Calculated properties

compound & symmetry & system & method & remark & result & observed \\
\hline
NaTlO2 & R-3m & -2% biaxial strain in the (0001) plane & PBE0@PBE & - & theoretical electronic band gap 2.5 eV & - \\
Cr$_5$Eu$_2$O$_{10}$ & #2 & - & r2SCAN & - & crystal density 5.75 g/cm^3; decomposition energy (negative if stable) 11 meV per atom; cohesive energy E$_c$ 5.62 eV atom⁻¹; DOS(E$_F$) 0.63 per eV per atom & - \\
CaLiAs & #62 & - & a calculation of effective masses (r2SCAN on HSE06+D3's structure, without spin-orbit coupling) & - & avg. m$_h$* 0.37 m0; electron DOS mass 0.80 m0; electron effective mass in the lightest direction 0.24 m0; electron effective mass in the heaviest direction 1.52 m0; energy separation to the next conduction band at the CBM 0.53 eV; valence-band DOS effective mass 0.43 m0 & - \\
macedonite (PTO) & - & - & LDA & doubtful & average electron effective mass 0.67 m0 & - \\
manganese metasilicate perovskite & - & - & r2SCAN+U & - & maximum local moment m$_{max}$ 4.20 μB; μ$_{0M}$ 0.00 T; energy of the lowest non-ferromagnetic order relative to the ferromagnetic state -22 meV per magnetic atom & - \\
cubic cesium tin bromide & #221 & - & r2SCAN+rVV10 & - & effective hole mass m$_h$* along the direction of largest mass 0.05 m0; splitting between the top two valence bands at the VBM 3.00 eV; minimum CB to CB+1 separation ΔE$_{min}$ around the CBM 0.00 eV; smallest energy separation to the next band among states near the valence band maximum 3.00 eV; average effective mass of the heavier carrier 0.27 m0 & - \\
CaAgF$_3$ & #161 & - & r2SCAN+rVV10 & - & magnetic moment per atom 0.0 μB per atom & - \\
CrNaPO$_4$ & #2 & - & r2SCAN+U+rVV10 & - & maximum local moment m$_{max}$ 3.05 μB; μ$_{0M}$ 0.00 T; energy of the lowest non-ferromagnetic order relative to the ferromagnetic state -6 meV per magnetic atom & - \\
B1 lanthanum monotelluride & - & - & PBEsol & - & crystal density 6.780 g/cm^3; mean nearest-neighbor separation 3.196 angstrom; lattice constant a 6.391 angstrom; mean distance between the tellurium site and the 6 closest atoms 3.196 angstrom & density = 6.68 g/cm³ (cubic, theoretical density), a = 6.436 Å (diffraction) \\
D8m Cr$_5$Si$_3$ & - & ISPIN = 1 & r2SCAN & - & crystal density 6.21 g/cm^3; cohesive energy E$_c$ 4.06 eV atom⁻¹; DOS(E$_F$) 0.825 per eV per atom & Cr5Si3 (tetragonal, I4/mcm): density = 5.9 g/cm³ (from X-rays) \\
InNaSe$_2$ & #166 & - & PBEsol & - & bulk modulus K 42 GPa & - \\
InLu$_2$ & #194 & - & r2SCAN & - & crystal density 9.91 g/cm^3; decomposition energy (negative if stable) -10 meV per atom; cohesive energy E$_c$ 4.10 eV atom⁻¹; DOS(E$_F$) 0.93 per eV per atom & - \\